Simulation summary

Cu₃ZrTeI₅ (P3₁), temperature: 300
functional: r2SCAN+rVV10
r2SCAN-BTE phonon thermal conductivity at 300 K, maximised over all directions: 0.81 W/m·K
isotropic average of the lattice thermal conductivity tensor at 300 K without isotopic disorder (phonon Boltzmann equation, r2SCAN meta-GGA): 0.53 W/m·K
Γ_4ph/Γ_total of heat-carrying phonons at 300 K (r2SCAN, BTE): 16.1 %
phonon mean-free-path at a normalised accumulated thermal conductivity of 0.5 at 300 K (Peierls–Boltzmann equation, r²SCAN): 27.5 nm
κL along a at 300 K (BTE, r2SCAN): 0.40 W/m·K
lattice thermal conductivity along the b axis at 300 K (BTE, r2SCAN): 0.40 W/m·K

alpha-PbO2-type SnO₂, temperature: 300
functional: r2SCAN
r2SCAN-BTE phonon thermal conductivity at 300 K, maximised over all directions: 31.25 W/m·K
isotropic average of the lattice thermal conductivity tensor at 300 K without isotopic disorder (phonon Boltzmann equation, r2SCAN meta-GGA): 29.07 W/m·K
Γ_4ph/Γ_total of heat-carrying phonons at 300 K (r2SCAN, BTE): 2.5 %
phonon mean-free-path at a normalised accumulated thermal conductivity of 0.5 at 300 K (Peierls–Boltzmann equation, r²SCAN): 96.7 nm
κL along a at 300 K (BTE, r2SCAN): 27.58 W/m·K
lattice thermal conductivity along the b axis at 300 K (BTE, r2SCAN): 25.14 W/m·K
experimental value: SnO2 (rutile, P42/mnm): thermal conductivity = 55 W/(m K) (in the basal plane)

Ru₂TiGe (Fm3̄m), temperature: 300
functional: r2SCAN
remark: without scattering by electrons
r2SCAN-BTE phonon thermal conductivity at 300 K, maximised over all directions: 26.29 W/m·K
isotropic average of the lattice thermal conductivity tensor at 300 K without isotopic disorder (phonon Boltzmann equation, r2SCAN meta-GGA): 33.48 W/m·K
κL along a at 300 K (BTE, r2SCAN): 26.29 W/m·K
lattice thermal conductivity along the b axis at 300 K (BTE, r2SCAN): 26.29 W/m·K
phonon thermal conductivity along the c axis at 300 K from r2SCAN Boltzmann transport calculations: 26.29 W/m·K
experimental value: thermal conductivity = 11.2 W/(m K) (polycrystal, 300 K, less the electrons' part, PPMS thermal transport)

Mg₂Te₃O₈ (C2/c)
functional: r2SCAN
r2SCAN-BTE phonon thermal conductivity at 300 K, maximised over all directions: 3.95 W/m·K

La3AsS6 (Cmc21)
functional: r2SCAN+rVV10
r2SCAN-BTE phonon thermal conductivity at 300 K, maximised over all directions: 1.35 W/m·K

stannite CuZn₂GaS₄, temperature: 300
functional: r2SCAN
r2SCAN-BTE phonon thermal conductivity at 300 K, maximised over all directions: 16.11 W/m·K
isotropic average of the lattice thermal conductivity tensor at 300 K without isotopic disorder (phonon Boltzmann equation, r2SCAN meta-GGA): 16.27 W/m·K
Γ_4ph/Γ_total of heat-carrying phonons at 300 K (r2SCAN, BTE): 14.0 %
phonon mean-free-path at a normalised accumulated thermal conductivity of 0.5 at 300 K (Peierls–Boltzmann equation, r²SCAN): 304.0 nm
κL along a at 300 K (BTE, r2SCAN): 16.11 W/m·K
lattice thermal conductivity along the b axis at 300 K (BTE, r2SCAN): 16.11 W/m·K

Cd₄BeSe₅ (I4̄)
functional: r2SCAN+rVV10
r2SCAN-BTE phonon thermal conductivity at 300 K, maximised over all directions: 4.14 W/m·K

AlSbO₄ (Cmmm), temperature: 300
functional: r2SCAN
r2SCAN-BTE phonon thermal conductivity at 300 K, maximised over all directions: 58.38 W/m·K
isotropic average of the lattice thermal conductivity tensor at 300 K without isotopic disorder (phonon Boltzmann equation, r2SCAN meta-GGA): 44.40 W/m·K
Γ_4ph/Γ_total of heat-carrying phonons at 300 K (r2SCAN, BTE): 2.5 %
phonon mean-free-path at a normalised accumulated thermal conductivity of 0.5 at 300 K (Peierls–Boltzmann equation, r²SCAN): 72.6 nm
κL along a at 300 K (BTE, r2SCAN): 27.74 W/m·K
lattice thermal conductivity along the b axis at 300 K (BTE, r2SCAN): 45.66 W/m·K

HgSnS₃ (C222₁), temperature: 300, grain: 20
functional: r2SCAN
r2SCAN-BTE phonon thermal conductivity at 300 K, maximised over all directions: 0.80 W/m·K
isotropic average of the lattice thermal conductivity tensor at 300 K without isotopic disorder (phonon Boltzmann equation, r2SCAN meta-GGA): 0.67 W/m·K
Γ_4ph/Γ_total of heat-carrying phonons at 300 K (r2SCAN, BTE): 34.4 %
phonon mean-free-path at a normalised accumulated thermal conductivity of 0.5 at 300 K (Peierls–Boltzmann equation, r²SCAN): 15.2 nm
κL along a at 300 K (BTE, r2SCAN): 0.65 W/m·K
lattice thermal conductivity along the b axis at 300 K (BTE, r2SCAN): 0.53 W/m·K

CdZnSi₂P₄ (I4̄)
functional: r2SCAN
r2SCAN-BTE phonon thermal conductivity at 300 K, maximised over all directions: 15.60 W/m·K

HgZn3S4 (Pmn21)
functional: r2SCAN
r2SCAN-BTE phonon thermal conductivity at 300 K, maximised over all directions: 4.58 W/m·K

Cd2AsI (Pna21)
functional: r2SCAN+rVV10
r2SCAN-BTE phonon thermal conductivity at 300 K, maximised over all directions: 0.51 W/m·K

Cu2InGaS4 (I-4)
functional: r2SCAN
r2SCAN-BTE phonon thermal conductivity at 300 K, maximised over all directions: 8.08 W/m·K

Nd₃NTe₃ (Pnma)
functional: r2SCAN
r2SCAN-BTE phonon thermal conductivity at 300 K, maximised over all directions: 2.18 W/m·K

Al₂(CN₂)₃ (R3̄c)
functional: r2SCAN
r2SCAN-BTE phonon thermal conductivity at 300 K, maximised over all directions: 19.02 W/m·K

CuGaGe₂N₄ (I4̄), temperature: 300
functional: r2SCAN+rVV10
r2SCAN-BTE phonon thermal conductivity at 300 K, maximised over all directions: 26.99 W/m·K
isotropic average of the lattice thermal conductivity tensor at 300 K without isotopic disorder (phonon Boltzmann equation, r2SCAN meta-GGA): 24.28 W/m·K
Γ_4ph/Γ_total of heat-carrying phonons at 300 K (r2SCAN, BTE): 12.3 %
phonon mean-free-path at a normalised accumulated thermal conductivity of 0.5 at 300 K (Peierls–Boltzmann equation, r²SCAN): 214.5 nm
κL along a at 300 K (BTE, r2SCAN): 21.85 W/m·K
lattice thermal conductivity along the b axis at 300 K (BTE, r2SCAN): 21.85 W/m·K